When AgCl4CsMn (No. 11) is calculated with r²SCAN+U+rVV10, the average net Bader charge per Cs atom is 0.88 e, the average net Bader charge per Ag atom is 0.60 e, the average net Bader charge per Mn atom is 1.39 e and the average net Bader charge per Cl atom is -0.72 e.

We ran r2SCAN meta-GGA on Ba2O6RuTi (No. 225) and found that its atomic volume is 12.8 Å³/atom.

When Au2Pd3Zr2 (No. 12) is calculated with r2SCAN meta-GGA, the CIELAB lightness L* is 76, the CIELAB a* is 1, the colour coordinate b* is -1 and the chroma C* is 1.

When Ca5Bi3 (P63/mcm) is calculated with r²SCAN+rVV10, the number of electrons per f.u. not assigned to any atom is 0.12.

We ran r²SCAN+rVV10 on BiSe5Sn4 (No. 79) and found that its electronic density of states at the Fermi level N(EF) is 0.30 per eV per atom.

We ran r²SCAN+rVV10 with HSE06 band edges on a Te antisite on the Ga site in Ga2GeTe (No. 122) (defect formation energy minimized over growth conditions) and found that its defect formation energy with EF halfway between the VBM and CBM is 2.44 eV.

We ran r2SCAN meta-GGA on a dilute Ga impurity in Ir2Si (No. 62) (remark: it replaces Si; with a chemical potential of -1.7 eV for the replaced atom) and found that its solution energy relative to the elemental solute is -0.95 eV.

We ran HSE06 hybrid DFT on the Fe2S2Tl (041) surface (No. 63) (top layer Tl, then S, from the bulk band edges) and found that its surface IP is 4.29 eV.

We ran DFT (PBEsol) on the Ag2F5Zn (001) surface (No. 63) (film thickness 5.3 Å) and found that its workfunction is 6.53 eV.

We ran r²SCAN+U on Sr2CrReO6 (Fm-3m) and found that its CIELAB lightness L* is 50, its CIELAB a* is 2, its colour coordinate b* is -16 and its chroma C* is 16.

We ran a fit to the RPA's screening (on r²SCAN's bands) on BiO6VZn2 (No. 2) and found that its inverse screening length μ is 1.36 Å⁻¹.

As measured, B4Re (P63/mmc) has a = 2.93, c = 10.815 Å (hexagonal, puckered boron layers linked by B2 dumbbells, 300 K, synchrotron powder XRD). We ran HSE06 hybrid DFT on B4Re (No. 194) and found that its unit-cell parameter a is 2.913 Å and its lattice constant c is 10.770 Å.

When S4SiZn2 (No. 121) is calculated with r2SCAN meta-GGA, the ΔHf is -0.88 eV/atom.

We ran r²SCAN+U on OV (No. 59) and found that its elastic constant C11 is 377 GPa, its elastic constant C12 is 49.5 GPa, its elastic constant C13 is 178 GPa, its elastic constant C22 is 418 GPa, its elastic constant C23 is 46.1 GPa and its elastic constant C33 is 288 GPa.

When the (112) surface of Ir2ZrSi (Cmcm) is calculated with the study of adsorption in HSE06 (starting from r²SCAN's structures), the ΔE_H* (HSE06) is -1.045 eV.

We ran r²SCAN with HSE06 band edges on substitutional Li on the Cd site in As2Cd3O8 (No. 14) (atomic position 4e: 0.36, 0.69, 0.63) (remark: further charges may be stable) and found that its ZPL (e⁻ capture at q = 0) is 2.34 eV, its Franck–Condon relaxation energy on electron trapping by the 0 charge state is 1.63 eV, its average phonon energy ⟨ħω⟩ for electron trapping at a defect of charge 0 is 50 meV, its Huang–Rhys factor S (lower bound, electron capture, q = 0) is 32.6 and its classical electron capture barrier for charge state 0 is 0.08 eV.

We ran r2SCAN meta-GGA on LaNi10Si2 (No. 129) and found that its free-carrier plasma frequency is 2.09 eV, its square root of the mean-square Fermi velocity is 2.01 ×10⁵ m/s, its interconnect figure of merit ρλ is 25.3 ×10⁻¹⁶ Ω m², its ωp,min is 1.46 eV, its largest principal value of ωp is 2.35 eV and its ρ0λ along the best axis is 20.8 ×10⁻¹⁶ Ω m².

When InMg3Sn4 (No. 47) is calculated with BEEF-vdW, the electronic DOS in a window of about ±0.2 eV centered on the Fermi energy is 0.473 states/eV per atom.

When FeLa4Zn (No. 15) is calculated with r2SCAN meta-GGA, the bulk modulus K is 30 GPa.

When orthorhombic GeS (001)/rhombohedral GeTe (11-20) is calculated with r²SCAN+rVV10 with HSE06 band edges, the conduction-band offset (GeS minus GeTe) is 0.661 eV.

When the AgSeTl (100) surface (No. 62) (top layer a half layer of Tl, then AgSe, AgSe and 2 Tl) is calculated with r2SCAN meta-GGA, the surface formation energy is 0.24 J/m^2.

We ran r2SCAN meta-GGA on the neutral Zn vacancy in 2H-SZn (Zn-rich limit) and found that its ΔEf is 4.59 eV.

We ran r2SCAN meta-GGA on GeIr3Y2 (No. 194) and found that its resistivity–mean free path product along the worst axis is 22.6 ×10⁻¹⁶ Ω m².

When HfS2 (No. 29) is calculated with MACE-MPA-0 (machine-learned potential), the frequency of the lowest Γ-point optical mode (negative values denote imaginary frequencies) is 53.14 cm^-1.